First-principles data

| Crystal | Space group | Case | expt. | Functional | Remark | Result |
|---|---|---|---|---|---|---|
| AuSc2LiO2Te2 | P-4m2 | - | - | MACE-MPA-0 (machine-learned potential) | - | energy of formation -1.92 eV/atom |
| AuInS | P21/c | Ba on Au's site, in the growth that favours it most | - | r2SCAN with HSE06 band edges | further charges may be stable | formation energy with Fermi level at valence band top (charge +1) 2.85 eV; formation energy with Fermi level at valence band top (charge 0) 4.21 eV; formation energy with Fermi level at valence band top (charge -1) 5.65 eV |
| Sc2Ni2Sn | P4/mbm | - | - | BEEF-vdW | - | net moment 0.00 μB/atom |
| CdBr | C2/m | - | - | r2SCAN+rVV10 shifted to the HSE06 gap | - | onset of direct absorption at 1 per μm 3.05 eV; calculated onset above band gap 0.13 eV; onset of direct absorption at 10 per μm 3.32 eV; direct absorption at 589 nm 0.00 per μm; efficiency of an ideal solar cell 0.5 μm thick by direct absorption 3.8 % |
| La2SbSe | P4/mmm | - | - | r2SCAN | - | resistivity times mean free path, ρλ (in the basal plane) 22.84 10⁻¹⁶ Ω m²; resistivity times mean free path, ρλ (along c) 21.62 10⁻¹⁶ Ω m² |
| Sr4CaFe2O6S2 | P-4m2 | - | - | r2SCAN | - | largest spin moment within a sphere 3.62 μB; best other order less best altermagnet -245 meV per magnetic atom |
| Ca2ScMoO6 | P21/c | (010) surface, ending in O over O and Ca, from the bulk band edges | - | HSE06 | - | surface ionization energy 4.96 eV |
| PtNiLi4O6 | C2 | - | - | r2SCAN+U | - | energy of formation -1.59 eV/atom |
| hexagonal TaSi2 | - | - | a = 4.77, c = 6.55 Å | SCAN | - | lattice constant a 4.765 Å; lattice constant c 6.527 Å |
| Ca2Ge3O8 | C2/m | - | - | an optimally tuned hybrid with spin-orbit coupling | - | calculated band gap 6.18 eV |
| Al2ZnCuSi3BN8 | P-4 | - | - | HSE06 | - | energy above competing phases 115 meV/atom |
| cubic TaKO3 | - | - | electron mass 0.8 m_e (perovskite, density-of-states, Seebeck coefficient) | r2SCAN+SOC | - | mean electron mass 0.41 m_e |
| Rh2In2Sn | P4/mbm | - | - | r2SCAN | - | resistivity times mean free path along worst axis 15.4 ×10⁻¹⁶ Ω m² |
| celestine (SrSO4) | Pnma | (001) surface, ending in O over O and Sr, from the bulk band edges | - | HSE06 | - | surface ionization energy 8.68 eV |
| α-quartz SiO2 | - | (Zr_Si + V_O) complex | - | HSE06 | - | metastable transition level above valence band (+1/0) 2.69 eV; metastable transition level below conduction band (+1/0) 5.09 eV |
| Al2Ta2Ti | P4/mbm | - | - | r2SCAN | - | plasma frequency 3.93 eV; rms Fermi velocity 4.25 ×10⁵ m/s; resistivity times mean free path 14.0 ×10⁻¹⁶ Ω m²; lowest plasma frequency 2.57 eV; highest plasma frequency 5.75 eV; resistivity times mean free path along best axis 6.57 ×10⁻¹⁶ Ω m² |